Computed values

formula; symmetry; case; functional; calculated VBM–CBM gap [eV]; observed
GaBiO4; Cmmm, no. 65; under +4.5% shear between [100] and [001]; HSE; 1.11; -
ordered Cs0.5K0.5CuCdS2; Cmm2, no. 35; -; HSE; 3.00; -
Ag2Mn2GeS6; C2/m, no. 12; -; r²SCAN; 0.31; -
ordered BiOI0.75Cl0.25; Amm2, no. 38; -; HSE; 2.33; BiOI0.75Cl0.25 (alloy, P4/nmm): band gap = 1.81 eV (optical absorption edge)
SbAsO4; P21/c, no. 14; -; HSE; 4.23; -
C19H14Cl2N2O; P-1, no. 2; -; HSE; 2.57; -
ordered In0.2Ga0.8P0.4Sb0.6 (11-20); R3m, no. 160; 4.2 Å slab; HSE; 1.94; -
Zr3ON; R-3, no. 148; -; r²SCAN; 0.00; -
RbK2ScCl6; R-3, no. 148; +1.5% strain applied along the [11-20] axis; HSE; 5.84; -
Ag4In2Ga; P3m1, no. 156; -; r²SCAN; 0.00; -
Zn3WN4; Pmn21, no. 31; -; evGW0; 3.96; band gap = 4.0 eV (powder, diffuse reflectance)
MgPd12Ag3; P4/mmm; -; r²SCAN; 0.00; -
ScSF; P4/nmm; -; HISS+SOC; 2.08; -
SrAlTaO5; C2/c, no. 15; -; r²SCAN; 4.44; -
hexagonal close-packed aluminum; -; under +1.2% shear between [1-100] and [0001]; r²SCAN; 0.00; unstrained Al (phase not stated): band gap = 0 eV (a metal, no gap)
TiFe3; P4/mmm, no. 123; -; r²SCAN; 0.00; -